Values from experiment

compound, source, cell volume V
"Na2Mg(CO3)2 (R-3, hexagonal axes, Z = 3, single crystal, single-crystal X-ray diffraction)", measured, "347 Å³, or 10.52 Å³ per atom"
"NaAs4BrO6 (Pnma, 48 atoms per cell, diffraction)", measured, "799.4 Å³, or 16.65 Å³ per atom"
"SrHg (Pm-3m, 2 atoms per cell, Guinier powder X-ray diffraction)", measured, "61.77 Å³, or 30.89 Å³ per atom"
"VO (Fm-3m, 8 atoms per cell, diffraction)", measured, "68.57 Å³, or 8.57 Å³ per atom"
"CePdSi3 (BaNiSn3 type, I4mm, 10 atoms per cell)", measured, "180.6 Å³, or 18.06 Å³ per atom"
"C9H3Co2FO6 (C2/c, Z = 4, 150 K, diffraction)", measured, "924.2 Å³, or 11.00 Å³ per atom"
"AgZn (CsCl type, Pm-3m, Z = 1)", measured, "31.43 Å³, or 15.72 Å³ per atom"
"CsSmCdTe3 (Cmcm, Z = 4, 293 K, diffraction)", measured, "908.9 Å³, or 37.87 Å³ per atom"
"RuTe2 (C2 (pyrite type), Pa-3, Z = 4, diffraction)", measured, "258.5 Å³, or 21.54 Å³ per atom"
"Rb2LiErCl6 (elpasolite (cubic K2NaAlF6 type), Fm-3m, Z = 4, powder X-ray diffraction)", measured, "1095 Å³, or 27.37 Å³ per atom"
"LaNi5 (CaCu5 type, P6/mmm, Z = 1)", measured, "86.77 Å³, or 14.46 Å³ per atom"
"TbCuB5O10 (Iba2, Z = 4, diffraction)", measured, "673.7 Å³, or 9.91 Å³ per atom"
"C2SNOF (Pca21, Z = 8, diffraction)", measured, "807.7 Å³, or 16.83 Å³ per atom"
"CaMnGe (P4/nmm, Z = 2, powder, neutron diffraction at low temperature)", measured, "128.7 Å³, or 21.44 Å³ per atom"
"Rb2Cr3O10 (Pbca, 120 atoms per cell, diffraction)", measured, "2053 Å³, or 17.11 Å³ per atom"
"LaCrHO5 (P21/c, 32 atoms per cell, diffraction)", measured, "418.6 Å³, or 13.08 Å³ per atom"